Computed values

r2SCAN meta-GGA predicts that SiZn2 in P-3m1 has a near-Fermi-level density of states (DOS, window half-width ≈ 0.2 eV) of 0.288 states/eV per atom, a mean carrier speed at the Fermi energy of 13.46 10⁵ m/s, an isotropically averaged Drude plasma energy of 12.00 eV, a free-carrier plasma energy in the ab plane of 11.83 eV, a ħω_p,c of 12.32 eV and a directionally averaged resistivity–mean free path product of 5.739 10⁻¹⁶ Ω m².

r2SCAN meta-GGA predicts that I2O6Pb3Se2 in C2/c has an electron effective mass along b of 0.47 m_0, an electron effective mass m_e* at 6° to [101] of 0.53 m_0 and an electron effective mass m_e* at 2° to [10−1] of 0.66 m_0.

r2SCAN meta-GGA predicts that the 237Np Mössbauer spectrum of Ca3Np2PuN6 in C2/m has a Np isomer shift relative to NpAl2 of -15 mm/s.

SCAN0 predicts that SiC (silicon carbide) in P3m1 (+1.5% shear strain between [11-20] and [0001]) has a theoretical E_g (direct) of 4.870 eV and a median optical transition energy of 9.712 eV. Measurements on unstrained SiC (3C, F-43m) find a smallest direct gap of 6.0 eV (298 K).

r²SCAN+rVV10 shifted to the HSE06 gap predicts that BiCl6Yb in C2 has a RI (long-wavelength limit) of 1.83, an optical dielectric constant of 3.33, an index of refraction n for 589 nm light of 1.88, a static electronic birefringence of 0.043, a birefringence value (Δn) at λ = 589 nm of 0.067 and an Abbe number of 11.

r²SCAN+rVV10 gives BeMoO4 (beryllium molybdate) in P-1 a ΔH_f of -2.37 eV/atom.

r2SCAN meta-GGA predicts that Al5Ba5Si in P-6m2 has an interband imaginary permittivity ε″ at 3 eV of 15 and an interband imaginary permittivity ε″ at 5 eV of 4.2.

r²SCAN with spin–orbit coupling gives InO (indium monoxide) in I4/mmm a 600 K conductivity-to-relaxation-time ratio (undoped) of 0.00018 ×10¹⁸ per Ω m s and a 900 K conductivity-to-relaxation-time ratio (undoped) of 0.010 ×10¹⁸ per Ω m s.

r2SCAN meta-GGA predicts that Yb2WO6 in P2/c has an incompressibility of 170 GPa.

r²SCAN with HSE06 band edges predicts that interstitial O (O_i) in K2TiO3 (potassium metatitanate) in Cmcm (remark: further charges may be stable) has a number of unpaired spins in charge state 0 of 0.00, a number of unpaired spins in charge state -1 of 1 and a number of unpaired spins in charge state -2 of 0.00.

HSE06 with spin–orbit coupling predicts that mobile electrons in As2Se3 (arsenic triselenide) in R-3m has a largest ratio of power factor to scattering time at 300 K with a thermopower of at least 100 μV/K in magnitude of 9.7 ×10¹⁰ W/(m K² s) and a largest ratio of power factor to scattering time at 600 K with a thermopower of at least 100 μV/K in magnitude of 29 ×10¹⁰ W/(m K² s).

GFN1-xTB (tight binding) predicts that C (carbon) in C2/m has a cell volume per atom of 6.0 Å3/atom. When C (Fd-3m) is measured, the volume is 5.67 Å³/atom (293 K, diffraction).

PBEsol+D3 predicts that LaNaSe4Sr2 in P2/m has an electron effective mass of 0.42 m_0.

r2SCAN meta-GGA gives GaIrPtSc in Pmmm an elastic constant C11 of 280 GPa, an elastic constant C12 of 144 GPa, an elastic constant C13 of 144 GPa, an elastic constant C22 of 265 GPa, an elastic constant C23 of 164 GPa and an elastic constant C33 of 268 GPa.

r2SCAN meta-GGA predicts that BaLa2Pt9 in R-3m has a ΔH_f of -0.91 eV/atom.

r2SCAN meta-GGA gives GaP (gallium phosphide) in P4_2/mnm (at 300 K) an a-axis lattice thermal conductivity of a single 100 nm grain of 12 W/m-K, a κ_L along b in a single 100 nm grain of 12 W/m-K and a c-axis lattice thermal conductivity of a single 100 nm grain of 18 W/m-K.

r²SCAN+rVV10 with HSE06 band edges predicts that a Mo-on-W antisite defect (MoW) in ordered W0.5Mo0.5Se2 in P-6m2 (in the growth that favours it most) has a formation energy for E_F in the middle of the band gap of -0.05 eV.

CHGNet 0.3.0+D3(BJ) (machine-learned potential) gives Br2ILa in Cmc2_1 (+1% uniaxial strain along [100]) (remark: doubtful: it relaxed to a cell whose proportions differ from the given one's by over 8%) a cell volume per atom of 32.4 Å3/atom.

GGA-PBEsol gives ordered GaP0.8As0.2 in R3m a lowest zone-center optical phonon frequency (negative if imaginary) of 50.83 cm^-1.

r2SCAN meta-GGA predicts that CuRh3Zr2 in P-3m1 has a spectral reflectance R(λ) at 450 nm of 48 %, a spectral reflectance R(λ) at 550 nm of 51 %, a spectral reflectance R(λ) at 633 nm of 51 % and a spectral reflectance R(λ) at 650 nm of 51 %.

r2SCAN meta-GGA gives PtRhRu in I4mm a real permittivity ε′ at 633 nm of -32 and an ε″(633 nm) of 37.

r²SCAN+U gives CoNa4O6Te in P2/c (at 600 K) an ω at 50% κ_ph accumulation of 60 cm^-1 and an ω at 90% κ_ph accumulation of 225 cm^-1.

r2SCAN meta-GGA predicts that Sr2Au2In in C2/c has an average net Bader charge per Sr atom of 1.36 e, an average net Bader charge per Au atom of -1.19 e and an average net Bader charge per In atom of -0.34 e.

r2SCAN meta-GGA gives HoInPt2 in P6_3/mmc a F_vib(50 K) of 18 meV/atom, a F_vib(100 K) of 11 meV/atom, a F_vib(200 K) of -17 meV/atom, a F_vib(298 K) of -58 meV/atom, a F_vib(600 K) of -226 meV/atom and a F_vib(1000 K) of -509 meV/atom.

r2SCAN meta-GGA predicts that AlPt4Si3Sr2 in P-4m2 has a NN Pt–Si separation of 2.47 Å, a NN Pt–Al separation of 2.52 Å and a NN Sr–Pt separation of 3.27 Å.

r²SCAN with spin–orbit coupling gives BiInS2Se in P2_1/m (remark: The undoped crystal's own electrons and holes change the coefficient by 10 μV/K or more up to 10¹⁸ per cm³ at 900 K, and the second set's often at heavier doping and lower temperature too. Those values hang on the gap, and on giving electrons and holes the same relaxation time. r2SCAN usually makes a gap too narrow. HSE06 gives these bands a gap of 1.35 eV) an undoped thermopower at 600 K with ∇T along the direction of best electrical conduction of -600 μV/K, an undoped thermopower at 900 K with ∇T along the direction of best electrical conduction of -368 μV/K, an undoped Seebeck coefficient along the second-best conducting direction at 600 K of 41 μV/K, an undoped Seebeck coefficient along the second-best conducting direction at 900 K of 83 μV/K, a Seebeck coeff. (intrinsic, 3rd most conductive direction, 600 K) of -70 μV/K and a Seebeck coeff. (intrinsic, 3rd most conductive direction, 900 K) of 105 μV/K.

r²SCAN+rVV10 predicts that amorphous antimony-selenium (28 at.% Sb and 72 at.% Se) has a density of 5.002 g/cm³, a Young's modulus of elasticity of 18.266 GPa and an average nearest-neighbor bond length of 2.579 Å.

r2SCAN meta-GGA gives Ge4La2Ni3Zn in P-4m2 an interband imaginary permittivity ε″ at 3 eV of 13 and an interband imaginary permittivity ε″ at 5 eV of 11.

r²SCAN+rVV10 predicts that Ba9N2Sb3 in P-3m1 has a net magnetization of 0.07 μ_B/atom.

r2SCAN meta-GGA predicts that YFePdGe2 in I-4m2 has a resistivity–mean free path product along the worst axis of 35.2 ×10⁻¹⁶ Ω m².

r²SCAN+rVV10 predicts that Al2TiTe5 in P-1 has a cell volume per atom of 32.1 Å3/atom.

GGA-PBEsol gives ScTi2InN in P4/mmm a cell volume per atom of 15.2 Å3/atom.